Calculated properties

We ran HISS on a (0 0 1) slab of monoclinic NaRuBi2O6 (space group P2_1/c, no. 14) (thickness t = 12.0 Å) (remark: not the ground state) and found that its largest on-site spin moment is 1.921 Bohr magnetons.

We ran HSE12 on EuC2 (space group I4/mmm) (+3% biaxial strain in the (001) plane) and found that its largest on-site spin moment is 6.904 Bohr magnetons, its strain energy per atom is 10.93 meV atom⁻¹ and its average of the two in-plane principal stresses (tension taken as positive) is 2.915 GPa.

We ran r2SCAN on tetragonal NaNiTl2F6 (space group I4/mmm, no. 139) and found that its largest on-site spin moment is 0.876 Bohr magnetons.

We ran r2SCAN on NiWO4 (space group P2/c) (+1.5% biaxial strain in the (010) plane) (remark: not the ground state) and found that its largest on-site spin moment is 1.685 Bohr magnetons, its strain energy per atom is 4.285 meV atom⁻¹ and its average of the two in-plane principal stresses (tension taken as positive) is 4.255 GPa. In the lab, NiWO4 (P2/c) shows an ordered moment of 2.25 μB (for Ni, by neutron diffraction, on a single crystal).

When Cr4PdAlS8 (space group F-43m) (spins up-up-down-down) is calculated with HSE06, the largest on-site spin moment is 2.938 Bohr magnetons.

We ran PBEsol+D3 on rhombohedral CsTbS2 (space group R-3m, no. 166) and found that its largest on-site spin moment is 6.059 Bohr magnetons.

We ran HSE06 on Ca2IrGaO6 (space group C2/m) (+1.5% biaxial strain in the (010) plane) and found that its largest on-site spin moment is 1.263 Bohr magnetons.

When a sheet of CoCrS2Br2 (+2% uniaxial strain along a shortest lattice vector, other dimensions held) is calculated with PBEsol, the largest on-site spin moment is 2.828 Bohr magnetons, the strain energy per atom is 3.011 meV atom⁻¹ and the 2D uniaxial stress σ (positive in tension) is 1.936 N/m.

When CdNiC2O6 (space group R-3) (+1% biaxial strain in the (0001) plane) is calculated with sX-LDA, the largest on-site spin moment is 1.842 Bohr magnetons.